Q: What does HSE06@PBE give for K$_2$TaNbO$_6$ (space group P4mm)?
A: The theoretical smallest direct gap is 4.285 eV.

Q: What does r2SCAN+U give for delafossite CuFeO2 (space group R-3m)?
A: The magnetisation is 0.00 T and the lead of parallel spins over the best other order is -10 meV per magnetic atom.
In the lab, CuFeO2 (R-3m) shows a saturation moment per atom of 1.25 μB (delafossite, rhombohedral, powder, in a saturating field, 8 K, pulsed-field magnetization).

Q: What does DFT-LDA give for a freestanding sheet of 1T-SnSSe (3 layers)?
A: The cleavage energy is 0.20 J/m².

Task: estimate the a learned potential, which relaxed it where DFT didn't result for Zr$_3$Nb$_2$Ge$_3$B (space group P6$_3$/mcm).
Answer: volume, as a learned potential alone relaxes it 16.53 Å³ per atom, formation energy, as a learned potential alone relaxes it -0.853 eV per atom and energy above rivals, as a learned potential alone relaxes it 9 meV per atom

Task: estimate the PBE0 result for ScIn$_3$O$_6$ (space group R3) (+1.6% biaxial strain in the (0001) plane, other dimensions held).
Answer: theoretical smallest direct gap 4.086 eV

Task: estimate the r2SCAN+rVV10 result for PbNb$_2$CCl$_2$ (space group P$\bar{3}$m1).
Answer: density 6.72 g/cm³, energy above competing phases 23 meV/atom, cohesive energy 5.52 eV/atom and states at Fermi level 0.26 per eV per atom

Task: estimate the r2SCAN+rVV10 result for RbGaTe2 (space group C2/c).
Answer: formation energy -0.81 eV per atom

Task: estimate the r2SCAN meta-GGA result for Hf$_2$Sn$_2$S$_7$Te (space group Cm) (at 4 GPa).
Answer: lattice constant a 12.58 Å, lattice constant b 7.275 Å, lattice constant c 7.220 Å, density 5.742 g/cm³, mean distance to the nearest neighbour 2.538 Å and shortest distance from Te to its first shell of neighbours 2.795 Å

Task: estimate the DFT (PBEsol) result for Pt$_3$ZnGa$_8$ (space group Pm$\bar{3}$m).
Answer: volume 17.4 Å³ per atom

Q: What does DFT (PBEsol) give for In2GaP3 (space group I-4m2)?
A: The density is 4.612 g/cm³, the mean distance to the nearest neighbour is 2.460 Å, the lattice constant a is 4.046 Å, the lattice constant c is 17.26 Å and the mean distance from the P site to its 4 nearest neighbours is 2.484 Å.

Q: What does r2SCAN meta-GGA give for LuVOs (space group Imma)?
A: The density is 13.38 g/cm³, the cohesive energy is 6.05 eV/atom and the states at Fermi level is 0.725 per eV per atom.

Q: What does r2SCAN+rVV10 give for AuPO$_3$ (space group C222$_1$)?
A: The static dielectric constant is 4.7.

Task: estimate the MACE-MPA-0 (machine-learned potential) result for cubic cadmium selenide (space group F$\bar{4}$3m).
Answer: formation energy -0.64 eV per atom
Experimentally, CdSe (wurtzite, P63mc) has a formation enthalpy of -34.6 kcal/mol (298 K).

Task: estimate the DD-RSH-CAM with spin-orbit coupling result for ZnBeS2 (space group Pna21).
Answer: theoretical band gap 5.29 eV

Q: What does DFT-LDA give for HfCu$_2$Al (space group Fm$\bar{3}$m) (on the lattice of TiCu2Al)?
A: The density of states within about 0.2 eV of the Fermi level is 0.272 states/eV per atom, the mean Fermi velocity is 8.055 10⁵ m/s, the shear modulus (Hill average) is 77.63 GPa, the Young's modulus (Hill average) is 209.9 GPa, the elastic constant C11 is 298.3 GPa and the elastic constant C12 is 205.9 GPa.

Task: estimate the PET-OMat-S (machine-learned potential) result for ZnPt (space group P$\bar{6}$m2) (on the lattice of LiPt).
Answer: lowest optical phonon at the zone centre (negative if imaginary) 118.5 cm⁻¹

Task: estimate the G0W0 with the Bethe-Salpeter equation (from r2SCAN) result for RbK(IO3)2 (space group R3).
Answer: theoretical optical gap by G0W0 and the Bethe-Salpeter equation 5.25 eV, energy of the lowest direct exciton by G0W0 and the Bethe-Salpeter equation 5.28 eV and theoretical binding energy of the exciton that the optical gap counts 1.74 eV

Q: What does a learned potential, on slabs that it relaxed and DFT didn't give for Sc$_2$MnRh$_5$B$_2$ (space group P4/mbm)?
A: The mean surface energy of the equilibrium shape, from slabs that a learned potential relaxed and DFT didn't is 2.54 J/m², the share of the equilibrium shape on its main form of face, from slabs that a learned potential relaxed and DFT didn't is 30 %, the flatness of the equilibrium shape, from slabs that a learned potential relaxed and DFT didn't is 1, the elongation of the equilibrium shape, from slabs that a learned potential relaxed and DFT didn't is 1 and the sphericity of the equilibrium shape, from slabs that a learned potential relaxed and DFT didn't is 0.97.

Q: What does r2SCAN+rVV10 give for CsSn$_2$Br$_5$ (space group Ima2) (remark: without LO-TO splitting)?
A: The highest zone-center phonon is 180 cm⁻¹.

Q: What does PBEsol on HSE06 bands + SOC give for zinc-blende ZnSe (space group F-43m) (+1.5% biaxial strain in the (001) plane)?
A: The electron mobility at 300 K (mean over directions) is 770.2 cm²/(V s), the electron mobility at 300 K (in the strained plane, on average) is 771.8 cm²/(V s), the electron mobility at 300 K (normal to the strained plane) is 767.1 cm²/(V s), the hole mobility at 300 K (mean over directions) is 91.81 cm²/(V s), the hole mobility at 300 K (in the strained plane, on average) is 77.86 cm²/(V s) and the hole mobility at 300 K (normal to the strained plane) is 119.7 cm²/(V s).
In experiments on unstrained ZnSe (F-43m), the electron mobility is 600 cm²/(V s) (295 K) and the hole mobility is 28 cm²/(V s) (298 K).

Task: estimate the HSE06 hybrid DFT result for KAgMoS4 (space group I-4).
Answer: theoretical band gap 2.00 eV

Task: estimate the DFT-LDA result for beta-tin (-2.4% biaxial strain in the (001) plane, other dimensions held).
Answer: density of states within about 0.2 eV of the Fermi level 0.440 states/eV per atom and mean Fermi velocity 13.14 10⁵ m/s

Q: What does r2SCAN+U give for K$_2$CoPdF$_6$ (space group Fm$\bar{3}$m)?
A: The magnetic moment is 0.10 μB per atom.

Q: What does r2SCAN meta-GGA give for BaLa3Cu4O12 (space group Im-3)?
A: The largest atomic moment is 0.42 μB, the magnetisation is 0.00 T, the size of the spin polarisation at Fermi level is 0.0 % and the lead of parallel spins over the best other order is -11 meV per magnetic atom.

Q: What does phonons alone in r2SCAN, at 300 K give for YbGa (space group Cmcm)?
A: The mean free path of electrons at 300 K in r2SCAN is 4.6 nm.

Task: estimate the HSE06 with spin-orbit coupling result for defect chalcopyrite zinc indium selenide.
Answer: theoretical band gap 1.83 eV
Measurements on ZnIn2Se4 (I-4) find a band gap of 1.82 eV (defect chalcopyrite, 298 K).

Q: What does HSE06 hybrid DFT give for TlSbP2Se6 (space group P21)?
A: The theoretical least direct gap is 2.13 eV.
Measurements on TlSbP2Se6 (P21) find a band gap of 1.68 eV (powder, diffuse reflectance).

Task: estimate the r2SCAN meta-GGA result for Li2MgSiO4 (space group Pc).
Answer: density 2.64 g/cm³, energy above competing phases -24 meV/atom and cohesive energy 5.43 eV/atom

Q: What does r2SCAN meta-GGA give for CsMn$_2$N$_2$ (space group I4/mmm)?
A: The energy above competing phases is 19 meV/atom and the states at Fermi level is 0.90 per eV per atom.

Task: estimate the r2SCAN+rVV10 result for ScTeCl (space group Cmcm).
Answer: magnetic moment 0.00 μB per atom

Q: What does DFT (PBEsol) give for vacancy-ordered double perovskite rubidium hexachlorostannate (at 1 GPa) (remark: without LO-TO splitting)?
A: The highest zone-center phonon is 310 cm⁻¹.
Measurements on Rb2SnCl6 (Fm-3m) find a highest zone-centre phonon of 318 cm⁻¹ (at room temperature, by Raman spectroscopy, on small crystals).

Task: estimate the r2SCAN+rVV10 result for CaP3 (space group P-1).
Answer: formation energy -0.77 eV per atom